| Element | First ionization energy (eV) |
|---|---|
| boron | 8.30 |
| carbon | 11.26 |
| nitrogen | 14.53 |
| oxygen | 13.62 |
| fluorine | 17.42 |
| neon | 21.56 |
| sodium | 5.14 |
| magnesium | 7.65 |
| aluminum | 5.99 |
| silicon | 8.15 |